Computed values

We ran r2SCAN+rVV10 on SnS (R3m) and found that its ab-plane hole mass is 0.17 m₀ and its hole mass parallel to the c-axis is 0.15 m₀. In the lab, SnS (orthorhombic, Pnma) shows a hole mass of 0.2 m_e (single crystal, in the basal plane, infrared free-carrier reflection) and a hole mass of 0.95 m_e (density-of-states).

When Cl7 Cs2 Mn2 (Cmmm, no. 65) is calculated with r2SCAN+U+rVV10, the DOS at EF is 0.072 per eV per atom.

When K2NaGaP2 (Ibam) is calculated with r2SCAN with spin–orbit coupling, the valence-band spin splitting is 0.00 meV, the coefficient α of the SOC-induced valence-band spin splitting is 0.00 eV Å, the magnitude of the conduction-band spin splitting is 0.00 meV and the conduction band spin splitting parameter αc is 0.00 eV Å.

When Fe4 Ti1 V1 (F4̄3m, no. 216) is calculated with r2SCAN meta-GGA, the mass density is 6.88 g/cc.

When LaNiP2 (I-4m2) is calculated with r2SCAN meta-GGA, the DOS at EF is 0.42 per eV per atom.

We ran HSE06 with spin–orbit coupling on Se3 Si1 Tl2 (P1̄, no. 2) and found that its intrinsic conductivity normalised by the relaxation time τ at 900 K is 6.7e-05 ×10¹⁸ per Ω m s.

When C1 Ga1 Ir3 (Pm3̄m, no. 221) is calculated with WC, the mean density of states in a window of roughly ±0.2 eV centred on EF is 0.775 states/eV per atom.

We ran r2SCAN meta-GGA on ordered HgS₀.₅Se₀.₅ (Pmn2₁, no. 31) and found that its calculated VBM–CBM gap is 0.00 eV.

We ran r2SCAN meta-GGA on a neutral vacancy on the gallium sublattice in Ba1 Ca1 Ga4 O8 (Imm2, no. 44) (gallium-rich environment) and found that its ΔEf is 9.11 eV.

When In2 Mg1 Sn1 (P4mm, no. 99) is calculated with r2SCAN meta-GGA, the cell volume per atom is 25.0 Å^3/atom.

We ran r2SCAN+rVV10 on HoPSe4 (P-1) and found that its effective hole mass at 4 degrees from the direction perpendicular to the a–c plane is 0.85 m₀, its hole effective mass at 5 degrees from the crystallographic c direction is 1.8 m₀ and its hole effective mass at 5° from the normal to the bc plane is 4.2 m₀.

We ran MS-PBEl on Fe3PdC (Pm-3m) and found that its mean density of states in a window of roughly ±0.2 eV centred on EF is 0.685 states/eV per atom, its DOS spin polarization near EF is -67.79 % and its largest local magnetic moment (spin contribution) is 2.759 Bohr magnetons.

We ran WC on rock-salt SrO (Fm-3m) and found that its cell volume per atom is 16.8 Å^3/atom. Experimentally, it has a volume of 14.99 Å³/atom (diffraction).

We ran r2SCAN meta-GGA on β-Pt₂Si and found that its B0 is 218 GPa.

We ran r2SCAN meta-GGA on ZrTiC (C2/m) and found that its B0 is 128 GPa.

When Ag5 Ni1 (Cmmm, no. 65) ((001) biaxial strain, ε = -0.75%) is calculated with r2SCAN meta-GGA, the lowest ω_opt(Γ) (< 0 if imaginary) is 96.27 cm⁻¹.

When Si on V's site in AlVO4 (P-1) (site 2i at 0.2 0.1 0.84) is calculated with r2SCAN with HSE06 band edges (remark: further charges may be stable), the no. of unpaired electrons for defect charge 0 is 1 and the no. of unpaired electrons for defect charge -1 is 0.00.

When holes in MgZr(SO4)3 (R3c) is calculated with r2SCAN with spin–orbit coupling (remark: The holes are so heavy that they may hop rather than move in bands, which the calculation assumes), the 300 K Seebeck coefficient when doped to 1e+18 carriers per cubic centimeter is 696 μV K⁻¹, the 300 K Seebeck coefficient when doped to 1e+19 carriers per cubic centimeter is 498 μV K⁻¹, the 300 K Seebeck coefficient when doped to 1e+20 carriers per cubic centimeter is 305 μV K⁻¹ and the 300 K Seebeck coefficient when doped to 1e+21 carriers per cubic centimeter is 140 μV K⁻¹.

When Ba1 Mg1 P1 Sb1 Sr1 (Cmc2₁, no. 36) is calculated with r2SCAN+rVV10, the mean force-constant self-term for Ba is 63 N/m, the mean force-constant self-term for Sr is 77 N/m, the mean force-constant self-term for Mg is 73 N/m, the mean force-constant self-term for Sb is 84 N/m and the mean force-constant self-term for P is 86 N/m.

We ran r2SCAN+rVV10 on In(101) on Ru₂B₃(101̄2), fit 3 and found that its ideal work of separation is 2.41 J/m², its d_min (film–substrate) is 2.41 angstrom and its contact potential difference Φ(In) − Φ(Ru₂B₃) is -1.03 eV.

We ran r2SCAN meta-GGA on S3 Sc1 U1 (Cmcm, no. 63) and found that its single-axis rms displacement u_rms (Sc, 298 K) is 0.081 angstrom, its single-axis rms displacement u_rms (U, 298 K) is 0.082 angstrom and its single-axis rms displacement u_rms (S, 298 K) is 0.083 angstrom.

We ran r2SCAN with spin–orbit coupling on hole-type charge carriers in ordered Mg₀.₂₅Cd₀.₇₅Te (I4̄2m, no. 121) and found that its (S²σ/τ)_max at room temperature is 6.4 ×10¹⁰ W/(m K² s), its (S²σ/τ)_max at T = 600 K is 18 ×10¹⁰ W/(m K² s) and its (S²σ/τ)_max at T = 900 K is 34 ×10¹⁰ W/(m K² s).

When As1 S2 Sc3 Se4 (Cm, no. 8) (+0.75% [010] uniaxial strain) is calculated with r2SCAN+D3(BJ), the lowest ω_opt(Γ) (< 0 if imaginary) is 63.48 cm⁻¹.

We ran r2SCAN with HSE06 band edges on a vacancy on the magnesium sublattice in Mg2 P2 Zn1 (P3m1, no. 156) (1b site (1/3, 2/3, 0.36)) (remark: further charges may be stable) and found that its charge-state transition level (2+/2-) referenced to the VBM is 0.09 eV and its charge-state transition level (2+/2-) under the CBM is 1.56 eV.

When a 2D sheet of Ge1 Sn1 Te3 (P3̄1m, no. 162) (2-layer slab) is calculated with DFT-LDA, the cleavage energy is 0.28 J/m².

When I1 Li3 Ni3 O8 (R3̄m, no. 166) is calculated with r2SCAN+U, the magnetic moment per atom is 0.00 μ_B/atom.

We ran r2SCAN meta-GGA on Ba1 Ga6 Ni1 (P4/mmm, no. 123) and found that its wavelength at the reflectance minimum is 520 nm and its reflectance at the dip is 49 %.

When Er1 P1 Pd1 (Pnma, no. 62) is calculated with r2SCAN meta-GGA, the real part of the relative permittivity at 633 nm is 16 and the ε″(633 nm) is 15.

We ran r2SCAN meta-GGA on chalcopyrite CuBS₂ (temp. 600 K) and found that its median free path of the heat carriers is 81 nm, its median speed of heat-carrying phonons is 3.7 km s⁻¹ and its median phonon scattering time for heat-carrying modes is 17 ps.

When hole-type charge carriers in B2 C2 Ho1 (P4/mbm, no. 127) is calculated with r2SCAN with spin–orbit coupling (remark: The undoped crystal's own electrons and holes change the coefficient by 10 μV/K or more up to 10²¹ per cm³ at 300 K, up to 10²¹ at 600 K and up to 10²¹ at 900 K, and the second set's often at heavier doping and lower temperature too. Those values, of which some even have their sign reversed, hang on the overlap, and on giving electrons and holes the same relaxation time. r2SCAN can close a real gap. In the DFT code and without spin-orbit coupling, HSE06 gives these bands no gap), the 900 K Seebeck coefficient when doped to 1e+18 carriers per cubic centimeter is -13 μV K⁻¹, the 900 K Seebeck coefficient when doped to 1e+19 carriers per cubic centimeter is -13 μV K⁻¹, the 900 K Seebeck coefficient when doped to 1e+20 carriers per cubic centimeter is -13 μV K⁻¹ and the 900 K Seebeck coefficient when doped to 1e+21 carriers per cubic centimeter is -14 μV K⁻¹.

We ran r2SCAN+D3(BJ) on a 2D sheet of S2 Sb2 Te1 (R3̄m, no. 166) (3-layer slab) and found that its cleavage energy is 0.32 J/m².

We ran r2SCAN+U on Ni2 O6 W1 (P312, no. 149) and found that its calculated VBM–CBM gap is 1.11 eV.